DFT results

- Y2Ag3SbSe6 in C2/m: r2SCAN K/μ 3.34, speed of sound (longitudinal) 3.70 km s⁻¹, shear sound velocity 1.71 km s⁻¹, vm 1.93 km s⁻¹, Debye temperature θD 199 K, lower limit of lattice thermal conductivity 0.48 W m⁻¹ K⁻¹
- Yb2NiIrO6 in C2/m: r²SCAN+U calculated band gap with SOC 0.00 eV
- Ni2InSb3 in P2: r²SCAN+rVV10 density ρ 7.30 g/cm³, energy relative to the most stable decomposition products 49 meV atom⁻¹, E_coh per atom 3.68 eV atom⁻¹, N(EF) 0.35 per eV per atom
- Zn2Ga2S5 in P1: r2SCAN density ρ 3.81 g/cm³, E_coh per atom 3.47 eV atom⁻¹
- cubic La2O3 (110)/cubic ZnGa2O4 (110) interface: r²SCAN+rVV10 work of separation W_sep 1.36 J m-2, minimum interfacial distance 1.86 Å, interface dipole potential step ΔV -2.18 eV
- bilayer with BiBrTe on top of ZrS3: r²SCAN+rVV10 with HSE06 band edges conduction band offset ΔEc (positive if lower in ZrS3) 0.0951 eV
- La2MgIn2 in P4/mbm: r2SCAN Drude plasma energy ħΩ_p 2.75 eV, root-mean-square Fermi velocity 3.52 ×10⁵ m/s, bulk resistivity × electron mean free path 24.7 ×10⁻¹⁶ Ω m², minimum plasma energy ħω_p 2.16 eV, maximum plasma frequency 3.00 eV, resistivity–mean free path product along the best axis 21.1 ×10⁻¹⁶ Ω m²
- In2Al2P3As in P-4m2: HSE06 lowest optical-branch frequency at the BZ center (negative for an imaginary mode) 55.69 1/cm
- Zr2NiP in Amm2: r2SCAN reflectance at a wavelength of 450 nm 46 %, reflectance at a wavelength of 550 nm 56 %, reflectance at a wavelength of 633 nm 51 %, reflectance at a wavelength of 650 nm 50 %
- tetragonal Pt2Si, +1% uniaxial strain along [110]: r2SCAN V/N 16 Å³ per atom; vs experiment: unstrained Pt2Si (I4/mmm): volume 15.49 Å³/atom (diffraction)
- ScPd6In in P4/mmm: r2SCAN minimum Pd–In interatomic distance 2.81 Å, first-neighbor distance r(Pd–Pd) 2.81 Å, minimum Sc–Pd interatomic distance 2.81 Å
- MgSn2Sb2 in Cmc21: HSE06 calculated band-gap energy 0.0 eV